With HSE06, we obtain for Cu3PSe4 (space group Pmn21) (+3% uniaxial strain along [100], other dimensions held) (remark: doubtful: the result may owe much to the strain of another method's geometry) a theoretical lowest direct bandgap of 1.054 eV. Experimentally, unstrained Cu3PSe4 (Pmn21) has a band gap of 1.35 eV (optical band gap).
With HSEsol, we obtain for a two-dimensional crystal of MgGeF$_4$ (space group P1, triclinic) (2 layers thick) a theoretical lowest direct bandgap of 5.789 eV and an orientationally averaged effective hole mass (harmonic average) of 2.011 m₀.
Calculations on AgZnInSe$_3$ (space group Cm, monoclinic) with PBEsol0 yield a theoretical lowest direct bandgap of 1.440 eV.
With r2SCAN, we obtain for LaAg$_5$Se$_4$ (space group C2/m, monoclinic) (remark: doubtful: the gap is so narrow that the bands may be crossed or inverted) a theoretical lowest direct bandgap of 0.055 eV.
With optPBE-vdW, we obtain for Sn$_2$Si$_3$ (space group C2/m, monoclinic) a theoretical lowest direct bandgap of 0.366 eV.
Calculations on SiGe$_3$O$_8$ (space group P-4, tetragonal) ((001)-plane biaxial strain: -1.2%) with r2SCAN50 yield a theoretical lowest direct bandgap of 10.14 eV, a strain energy per atom of 0.572 meV/atom and a half-trace of the in-plane stress tensor (compression negative) of -0.486 GPa.
Calculations on AlSeCl$_7$ (space group P1, triclinic) with HSE06+D3(BJ) yield a theoretical lowest direct bandgap of 4.164 eV.
With HSE06, we obtain for BaIn2P2 (space group P63/mmc) a theoretical lowest direct bandgap of 0.740 eV.
With r2SCAN, we obtain for LiIrTe$_2$ (space group P-3m1, trigonal) (+6.75% [11-20]/[1-100] shear strain) (remark: doubtful: the gap is so narrow that the bands may be crossed or inverted) a theoretical lowest direct bandgap of 0.573 eV.
Calculations on CdCN$_2$ (space group R-3m, rhombohedral) (uniaxial strain ε = +1.5% along [11-20]) with r2SCAN+rVV10 yield a theoretical lowest direct bandgap of 2.707 eV.
Calculations on PbTa$_2$O$_2$F$_8$ (space group P-1, triclinic) (lattice fixed to that of PbV$_2$O$_2$F$_8$) with DSH yield a theoretical lowest direct bandgap of 7.799 eV.
Calculations on SiGe (space group Pmma) (+4.5% biaxial strain in the (010) plane, other dimensions held) with revM11 (remark: doubtful: the step to a band edge, which was taken from another method's bands, may not hold here) yield a theoretical lowest direct bandgap of 4.699 eV.
With LDA (VWN), we obtain for ThOHF (space group R-3m, rhombohedral) a theoretical lowest direct bandgap of 4.005 eV.
With TASK, we obtain for Sr$_2$Ag$_2$ZrS$_5$ (space group C2/m, monoclinic) a theoretical lowest direct bandgap of 1.339 eV.
Calculations on Cs$_2$KHS$_2$O$_8$ (space group C2/m, monoclinic) (lattice fixed to that of Cs$_2$KHSe$_2$O$_8$) with HSE06 yield a theoretical lowest direct bandgap of 6.741 eV.
With DSH, we obtain for Zn2STe (space group R3m) a theoretical lowest direct bandgap of 1.704 eV.
Calculations on monoclinic Hf3SrBaSe8 (space group Cm) (with the lattice vectors of BaSrHf3S8) with DD-r2SCANH yield a theoretical lowest direct bandgap of 2.154 eV.
Calculations on SrGeF$_6$ (space group Fm-3m, cubic) with r2SCAN-L yield a theoretical lowest direct bandgap of 6.567 eV.
Calculations on SiHF$_3$ (space group P6$_3$, hexagonal) (at a pressure of 8 GPa) with HSE06+D3 yield a theoretical lowest direct bandgap of 10.56 eV.
With PBEsol+D3(BJ)+SOC, we obtain for B4 MgSe a theoretical lowest direct bandgap of 2.557 eV. In the lab, MgSe (zinc blende, F-43m) shows a band gap of 4.05 eV (300 K).
Calculations on CdHg2ZnTe4 (space group P-4m2) (-2% biaxial strain in the (110) plane) with B1WC yield a theoretical lowest direct bandgap of 0.655 eV.
With HSE06@PBE, we obtain for PbZn$_5$Se$_6$ (space group P3m1, trigonal) a theoretical lowest direct bandgap of 1.803 eV.
Calculations on delafossite AgInO$_2$ (space group R-3m, rhombohedral) (uniaxial strain ε = -2.4% along [1-100]) with LDA yield a theoretical lowest direct bandgap of 1.041 eV. In the lab, unstrained AgInO2 (3-layer polytype, R-3m) shows a smallest direct gap of 3.0 eV (powder, diffuse reflectance).
With HSE06, we obtain for 2H-MoTe2 (space group P63/mmc) (+2.25% uniaxial strain along [1-100]) a theoretical lowest direct bandgap of 1.316 eV. In the lab, unstrained MoTe2 (P63/mmc) shows a smallest direct gap of 1.06 eV (spectroscopic ellipsometry).
Calculations on CuAlC$_4$N$_4$ (space group P-43m, cubic) with r2SCAN yield a theoretical lowest direct bandgap of 3.307 eV.
With LDA, we obtain for In$_2$GaN$_3$ (space group P-3m1, trigonal) ((0001)-plane biaxial strain: +2%) (remark: doubtful: the gap is so narrow that the bands may be crossed or inverted) a theoretical lowest direct bandgap of 0.503 eV.
Calculations on tetragonal SiS$_2$ (space group I-42d, tetragonal) (+2.25% [110]/[001] shear strain) with r2SCAN yield a theoretical lowest direct bandgap of 3.686 eV.
With r2SCAN, we obtain for LaLu$_5$WO$_{12}$ (space group P1, triclinic) a theoretical lowest direct bandgap of 3.233 eV.
With DSH, we obtain for KSeO$_4$ (space group P-1, triclinic) (uniaxial strain ε = +2.25% along [100]) a theoretical lowest direct bandgap of 9.142 eV.
Calculations on Al$_6$Te$_2$Se$_3$S (space group P3m1, trigonal) with HSE06+D3(BJ) yield a theoretical lowest direct bandgap of 2.309 eV and an orientationally averaged effective hole mass (harmonic average) of 0.323 m₀.
Calculations on CuPt-ordered Ga$_2$PAs (at a pressure of 1.5 GPa) with PBEsol yield a theoretical lowest direct bandgap of 1.066 eV. When GaP0.5As0.5 (alloy, F-43m) is measured, the smallest direct gap is 2.04 eV (polycrystal, 1e+17 carriers per cm³, 300 K, electroreflectance).
With LDA, we obtain for ScBr$_2$I (space group C2/m, monoclinic) ((001)-plane biaxial strain: +2.4%) a theoretical lowest direct bandgap of 2.576 eV.